Simulation summary

Within r²SCAN, cubic Ca₄Ru₆O₁₉ (I23, no. 197) is found to have a Cv (T = 50 K) of 81 J/(mol K), a Cv (T = 100 K) of 218 J/(mol K), a Cv (T = 200 K) of 435 J/(mol K), a Cv (T = 298 K) of 551 J/(mol K), a Cv (T = 600 K) of 670 J/(mol K) and a Cv (T = 1000 K) of 705 J/(mol K).

Within r²SCAN, hexagonal TaRu₇ (P6̄m2, no. 187) is found to have a Cv (T = 50 K) of 40.8 J/(mol K), a Cv (T = 100 K) of 120.8 J/(mol K), a Cv (T = 200 K) of 173.6 J/(mol K), a Cv (T = 298 K) of 187.2 J/(mol K), a Cv (T = 600 K) of 196.8 J/(mol K) and a Cv (T = 1000 K) of 198.4 J/(mol K).

Within r2SCAN+rVV10, hexagonal indium(III) sulfide (In₂S₃) (P6₁, no. 169) is found to have a Cv (T = 50 K) of 37.0 J/(mol K), a Cv (T = 100 K) of 69.5 J/(mol K), a Cv (T = 200 K) of 103.0 J/(mol K), a Cv (T = 298 K) of 114.0 J/(mol K), a Cv (T = 600 K) of 122.0 J/(mol K) and a Cv (T = 1000 K) of 123.5 J/(mol K). In experiments on In2S3 (tetragonal, I41/amd), the heat capacity is 114.6 J/(mol K) (powder, 298.15 K, Tian-Calvet and relaxation calorimetry).

Within r²SCAN, triclinic Li₃Al(BO₃)₂ (P1̄, no. 2) is found to have a Cv (T = 50 K) of 16 J/(mol K), a Cv (T = 100 K) of 56 J/(mol K), a Cv (T = 200 K) of 131 J/(mol K), a Cv (T = 298 K) of 181 J/(mol K), a Cv (T = 600 K) of 252 J/(mol K) and a Cv (T = 1000 K) of 280 J/(mol K).